hexagonal lithium iodate (LiIO3) | DFT-PBEsol | min. optical phonon freq. at Γ (imag. as negative) 111.6 cm-1 | average linear CTE at room temperature 29.01 10⁻⁶/K | in-plane (⊥ c) coefficient of linear thermal expansion at room temperature 21.66 10⁻⁶/K | CTE ∥ c at room temperature 43.70 10⁻⁶/K | Grüneisen parameter at room temperature 1.300 | constant-pressure heat capacity (Cp) at room temperature 100.35 J/(mol K) [experiment: linear thermal expansion coefficient = 48 10⁻⁶/K (single crystal, along c), linear thermal expansion coefficient = 28 10⁻⁶/K (in the basal plane, 298 K), heat capacity = 106 J/(mol K) (hexagonal)]
ditantalum silicide (Ta2Si) in No. 140 | DFT-PBEsol | min. optical phonon freq. at Γ (imag. as negative) 109.6 cm-1 | average linear CTE at room temperature 5.624 10⁻⁶/K | Grüneisen parameter at room temperature 1.620 | constant-pressure heat capacity (Cp) at room temperature 68.67 J/(mol K) | entropy (298.15 K) 89.28 J/(mol K) [experiment: standard entropy = 105.5 J/(mol K) (298 K)]
CdCN2 in R-3m | PET-OMAD-S (machine-learned potential) | min. optical phonon freq. at Γ (imag. as negative) 192.1 cm-1 | average linear CTE at room temperature 10.00 10⁻⁶/K | in-plane (⊥ c) coefficient of linear thermal expansion at room temperature 8.184 10⁻⁶/K | CTE ∥ c at room temperature 13.64 10⁻⁶/K | Grüneisen parameter at room temperature 1.136 | constant-pressure heat capacity (Cp) at room temperature 71.44 J/(mol K)
wurtzite zinc sulphide (ZnS) in No. 186, at 7.5 GPa | DFT-PBEsol | min. optical phonon freq. at Γ (imag. as negative) 59.32 cm-1 | average linear CTE at room temperature 2.632 10⁻⁶/K | in-plane (⊥ c) coefficient of linear thermal expansion at room temperature 2.882 10⁻⁶/K | CTE ∥ c at room temperature 2.131 10⁻⁶/K | Grüneisen parameter at room temperature 0.423 | constant-pressure heat capacity (Cp) at room temperature 43.94 J/(mol K) [experiment: ZnS (F-43m) at ambient pressure: heat capacity = 46 J/(mol K) (298.15 K, evaluated table of thermochemical data); ZnS (wurtzite 2H, P63mc) at ambient pressure: linear thermal expansion coefficient = 6.2 10⁻⁶/K (298 K, average coefficient); ZnS (zincblende, F-43m) at ambient pressure: Grüneisen parameter = -0.14 (low-temperature limit, from thermal expansion)]